| Formula | Space group | Case | measured | Functional | Bulk modulus [GPa] |
|---|---|---|---|---|---|
| HoVRu5Ge2 | P4/mmm | - | - | GGA-PBE | 184 |
| In$_{2}$BP$_{3}$ | I-4m2 | - | - | PBE+D3 | 80 |
| Zr$_{5}$C$_{2}$N$_{3}$ | C2/m | - | - | PET-OMat-S (machine-learned potential) | 232 |
| ordered In$_{0.5}$Ga$_{0.5}$N | P-4m2 | - | - | GGA-PBEsol | 158 |
| Sr2ZnSi | R3m | - | - | r²SCAN | 30 |
| cubic perovskite rubidium zinc fluoride | Pm-3m | - | - | GGA-PBEsol | 79 |
| alpha-molybdenum diboride | - | - | bulk modulus 317 GPa (powder, synchrotron XRD in a diamond anvil cell to 32.1 GPa) | GGA-PBEsol | 321 |
| ordered Mg$_{0.5}$Zn$_{0.5}$Se | P3m1 | biaxial ε$_{∥}$ = -1%, (0001) plane | - | GGA-PBEsol | 58 |
| Zr$_{2}$LuB$_{6}$ | R-3m | - | - | PET-OMAD-S (machine-learned potential) | 229 |
| antifluorite rubidium sulfide | Fm-3m | - | - | GGA-PBEsol | 18 |
| Mg6SbAs3 | Cm | - | - | PET-OMAD-S (machine-learned potential) | 49 |
| D022 TiAl3 | I4/mmm | - | bulk modulus 97 GPa (ultrasonic pulse echo) | r²SCAN | 116 |
| PbSb2O6-type SrSb2O6 | P-31m | - | - | r2SCAN+rVV10 | 106 |
| SnZrSe4 | I-4 | - | - | LDA | 21 |
| Al$_{3}$NP$_{2}$ | P3m1 | - | - | PET-OMAD-S (machine-learned potential) | 99 |
| ordered Cd$_{0.75}$Hg$_{0.25}$S | Cm | - | - | GGA-PBEsol | 61 |
| AgCuI$_{2}$ | P-4m2 | - | - | PET-OMAD-S (machine-learned potential) | 40 |
| MgLi$_{3}$B$_{2}$C$_{2}$ | P3m1 | - | - | r²SCAN | 100 |
| WTiB$_{3}$ | Cmcm | - | - | GGA-PBE | 294 |
| wurtzite cadmium sulphide | - | - | bulk modulus 59 GPa (hexagonal, polycrystal, 293 K) | PBE+D3(BJ) | 58 |
| NaLaO2 | I41/amd | - | - | r²SCAN | 87 |
| Ir$_{2}$AgTi | P4/mmm | - | - | r²SCAN | 244 |
| magnesium germanium nitride | R-3m | biaxial ε$_{∥}$ = +1.5%, (0001) plane | - | GGA-PBEsol | 176 |
| Mo$_{2}$TaTi | P4mm | - | - | GGA-PBEsol | 205 |